Calculated properties

r²SCAN, against HSE06's band edges predicts that Ag_Zn in Zn2Si2SbAs3 (space group C2) has an acceptor level above the VBM of 0.09 eV and a deepest defect level measured from the nearest band edge of 0.09 eV.
HSE06+D3 gives Ni2VGa (space group Fm-3m) a unit-cell parameter a of 5.733 angstrom. Experimentally, it has a = 5.806 Å (diffraction).
DFT (r2SCAN) predicts that Sr3Pd7Si2 (space group R-3m) has a per-atom electron population of the occupied Pd(4d) states of 9.4, an occupied Pd 4d band centre relative to EF of -3.30 eV, a per-atom electron population of the occupied Si(3p) states of 2.9 and an occupied Si 3p band centre relative to EF of -4.16 eV.
r²SCAN+rVV10 gives Ag2HfTe3 (space group C2/m) a me*[010] of 0.45 mₑ, an electron effective mass at 14° from [101] of 1.6 mₑ and an effective electron mass at 31° to the c direction of 6.3 mₑ.
DFT (r2SCAN) gives Sc3Pt2Si4 (space group C2/m) a real part ε1 of the complex permittivity for 633 nm light of 1.3 and an ε″(633 nm) of 22.
DFT (r2SCAN) gives Mg2Si (space group P-62m) an enthalpy of formation of -0.11 eV per atom. In the lab, Mg2Si (Fm-3m) shows a formation enthalpy of -67 kJ/mol.
DFT (r2SCAN) gives La2CrRh3As4 (space group P-4m2) a lanthanum site moment of 0.03 μB and a chromium site moment of 3.20 μB.
DFT (r2SCAN) predicts that Ag2SnGeS4 (space group Pmn21) has an RMS displacement per Cartesian direction of S atoms at 0 K of 5.6 pm, an RMS displacement per Cartesian direction of S atoms at 300 K of 12.5 pm, an RMS displacement per Cartesian direction of Ge atoms at 0 K of 4.3 pm, an RMS displacement per Cartesian direction of Ge atoms at 300 K of 10.8 pm, an RMS displacement per Cartesian direction of Ag atoms at 0 K of 5.6 pm and an RMS displacement per Cartesian direction of Ag atoms at 300 K of 17.5 pm.